Calculated properties

crystal, space group, theory, Cv (T = 50 K) [J/(mol K)], Cv (T = 100 K) [J/(mol K)], Cv (T = 200 K) [J/(mol K)], Cv (T = 298 K) [J/(mol K)], Cv (T = 600 K) [J/(mol K)], Cv (T = 1000 K) [J/(mol K)], observed
orthorhombic Br3CdTl, "Pnma, no. 62", r²SCAN+rVV10, 78.0, 108.0, 120.0, 122.5, 124.0, 124.5, -
orthorhombic GaO8Sr4Ta, "Cmmm, no. 65", r2SCAN, 59, 147, 244, 288, 330, 342, -
monoclinic lanthanum orthoantimonate (LaSbO4), "P21/c, no. 14", r2SCAN, 22.2, 51.6, 92.4, 115.2, 139.2, 145.8, -
monoclinic ordered In0.5Ga0.5F2, "C2/c, no. 15", r2SCAN, 18.9, 36.9, 56.7, 64.8, 72.0, 73.8, -
orthorhombic CrInMnSe3, "Cmcm, no. 63", r2SCAN, 61.8, 108.6, 136.2, 143.4, 148.2, 148.8, -
Na3AuO2, P42/mnm, r2SCAN, 36.6, 75.0, 114.6, 130.2, 144.0, 147.6, -
ZnGeF6, P-31c, r2SCAN, 25.6, 70.4, 131.2, 160.8, 188.0, 195.2, -
La3FeO6, Cmc21, r²SCAN+U, 40, 101, 175, 208, 237, 245, -
orthorhombic In2IrSr, "Cmcm, no. 63", r2SCAN, 50.0, 81.2, 94.4, 97.2, 99.2, 99.6, -
orthorhombic AcAl3O7Sr, "Cmm2, no. 35", r2SCAN, 36, 90, 168, 215, 270, 288, -
orthorhombic B2O4Yb, "Pbcn, no. 60", r2SCAN, 25.9, 52.5, 84.7, 106.4, 143.5, 161.0, -
γ-sodium ferrite (NaFeO2), -, r²SCAN+U, 14.0, 36.8, 65.6, 79.2, 93.6, 97.2, NaFeO2 (phase not stated): heat capacity = 84.24 J/(mol K) (296.11 K)
P-gold monobromide (AuBr), -, r²SCAN+rVV10, 29.4, 40.8, 47.0, 48.6, 49.6, 49.8, -
beta-sodium bisulphate (NaHSO4), -, r2SCAN, 25.9, 53.9, 84.7, 105.7, 140.0, 156.8, -
hexagonal As2NiZr2, "P63/mmc, no. 194", r2SCAN, 31.5, 74.5, 107.0, 116.0, 122.5, 124.0, -
wurtz-stannite CdCu2S4Si, -, r2SCAN, 52.8, 102.4, 156.0, 176.0, 192.8, 196.8, -
cubic Cr4GaNiS8, "F-43m, no. 216", r2SCAN, 43, 143, 263, 305, 337, 344, -
orthorhombic europium(II) metaborate (EuB2O4), "Pbcn, no. 60", r2SCAN, 25.9, 53.2, 84.7, 106.4, 143.5, 161.0, -
trigonal CaGeO6Pt, "P-31c, no. 163", r2SCAN, 21.6, 63.9, 129.6, 167.4, 207.0, 217.8, -
K6CdF8, Fm-3m, r2SCAN, 96, 225, 322, 350, 368, 372, -
rhombohedral Gd6MoO12, "R-3, no. 148", r2SCAN, 74, 177, 315, 384, 446, 464, -
TlNdTe2, R-3m, r²SCAN+rVV10, 64.4, 88.0, 96.4, 98.4, 99.6, 99.6, -
monoclinic LiNiO8Rb5Si2, "C2/c, no. 15", r²SCAN+U, 110, 187, 274, 325, 389, 410, -
Chevrel-phase Mo6S8Y, -, r2SCAN, 57, 159, 285, 328, 362, 369, -
tetragonal AgCu2Se4V, "P-42m, no. 111", r2SCAN, 65.6, 128.0, 173.6, 187.2, 196.0, 198.4, -
tetragonal BiIrNiO6, "P42nm, no. 102", r²SCAN+U, 25.2, 69.3, 134.1, 171.0, 207.9, 217.8, -
trigonal CoF6MgSr, "P-31c, no. 163", r²SCAN+U, 37.8, 92.7, 163.8, 191.7, 215.1, 221.4, -
marcasite LiO2, Pnnm, r2SCAN, 4.8, 21.9, 46.5, 56.7, 68.1, 72.0, -
rhombohedral GeHfNi2O6, "R3, no. 146", r²SCAN+U, 19, 67, 146, 188, 231, 242, -
Co2O(PO4), I41/amd, r²SCAN+U, 17.6, 56.0, 110.4, 140.0, 177.6, 190.4, -
tetragonal silver(I) sulfate (Ag2SO4), "I-42m, no. 121", r2SCAN, 53.9, 80.5, 108.5, 126.7, 155.4, 166.6, "Ag2SO4 (Fddd): heat capacity = 131.4 J/(mol K) (298.15 K, evaluated compilation)"
indium(III) antimonide (InSb), -, r²SCAN+rVV10, 23.0, 38.4, 46.4, 48.2, 49.4, 49.8, heat capacity = 49.5 J/(mol K) (298.15 K)